formula, space group, case, method, remark, calculated Eg [eV], experiment
LiAgZn2F6, No. 15, -, r2SCAN meta-GGA, -, 2.42, -
cesium tetrabromogallate (CsGaBr4), No. 62, "(100) facet, 12.2 Å film", DFT (PBEsol), -, 3.39, -
hcp elemental iron, -, -, PBEsol+DMFT, -, 0.00, "Fe (Im-3m): band gap = 0 eV (a metal, no gap)"
RbLi2PSe4, I-42m, -, HSE06 hybrid DFT, -, 2.43, -
Fr3NaCl4, No. 38, -, r²SCAN+rVV10, -, 4.83, -
Pb2TeSe, No. 166, -, HSE06 hybrid DFT, -, 0.94, "PbSe0.5Te0.5 (alloy, Fm-3m): band gap = 0.3 eV (300 K, optical gap)"
Rb3PTe4, I-43m, -, DFT-LDA, -, 0.63, -
rocksalt magnesium telluride, -, -, DD-RSH-CAM with spin-orbit coupling, -, 0.97, MgTe (F-43m): band gap = 3.6 eV
SrZnMnSe3, No. 63, -, HSE06 hybrid DFT, -, 2.63, -
Sc4Au3In, R-3m, -2% biaxial strain in the (10-10) plane, HSE06 hybrid DFT, -, 0.00, -
Sr29La2O32, No. 139, -, HSE06 hybrid DFT, -, 4.57, -
PrTa3O9, No. 11, -, HSE06 hybrid DFT, 4f levels left out, 4.77, -
scheelite-type strontium molybdate(VI), No. 88, at 16 GPa, HSE06 hybrid DFT, -, 5.36, -
Sr2(O2)F2, No. 12, -, r2SCAN meta-GGA, -, 3.50, -
CuAu-type InGaAs2, -, -, DD-RSH-CAM with spin-orbit coupling, -, 0.68, "Ga0.5In0.5As (alloy, F-43m): band gap = 0.81 eV"
Al3InAs4, No. 215, at 6 GPa, mTASK, -, 2.54, -
ErAgSi, No. 189, -, HSE06 hybrid DFT, 4f levels left out, 0.00, -
RhGe4, No. 152, -, HSE06 hybrid DFT, -, 0.00, "band gap = 0 eV (hexagonal, a metal, no gap)"
YAlSe3, Cmc21, -, HSE06 hybrid DFT, -, 2.67, -
CdZnSSe, No. 25, "+2.4% biaxial strain in the (001) plane, other dimensions held", PBE0, -, 2.54, "Cd0.5Zn0.5S0.5Se0.5 (wurtzite, P63mc): band gap = 2.45 eV (film, 300 K, optical transmission)"
MgCdHg2S4, P3m1, on the lattice of MgCdHg2Se4, HSE06 hybrid DFT, -, 0.85, -
HfWN3, Pnma, -, HSE06 hybrid DFT, -, 0.00, -
MnIn2Zr2S6, No. 12, -, HSE06 hybrid DFT, -, 1.03, -
MgCd3Te4, No. 38, -, HSEsol, -, 1.83, -